At the DFT (r2SCAN) level, AsPtS [P-6m2] shows a volume of 37.0 Å³/atom.

At the DFT (r2SCAN) level, the neodymium copper molybdenum oxide Nd4Cu3MoO12 [Pmn21] shows a volume of 14.2 Å³/atom.

According to DFT (r2SCAN), O4PRu [Cmcm] has a volume of 10.9 Å³/atom.

At the DFT (r2SCAN) level, F7NaSb2 [C2] shows a volume of 16.2 Å³/atom.

According to hybrid DFT (HSE06), the potassium copper antimonide K3Cu3Sb2 [R-3m] has a volume of 29.2 Å³/atom.

At the r2SCAN+rVV10 level, K4CdBi2 [R-3m] shows a volume of 45.8 Å³/atom.

According to r2SCAN+rVV10, intermetallic Cs2CdZn3Bi4 [Ibam] has a volume of 32.4 Å³/atom.

At the r2SCAN+D4 level, intermetallic CaLa [P4/mmm] shows a volume of 39.7 Å³/atom.

At the r2SCAN+D4 level, the copper iridium telluride CuIrTe2 [P3m1] shows a volume of 22.7 Å³/atom.

According to DFT (r2SCAN), C2EuMgO6 [R32] has a volume of 11.5 Å³/atom.

According to DFT (PBEsol), B2 RuV [Pm-3m] has a volume of 13.1 Å³/atom. Experiment gives it a volume of 13.50 Å³/atom (diffraction).

According to DFT (r2SCAN), Th3PaO8 [R-3m] has a volume of 14.4 Å³/atom.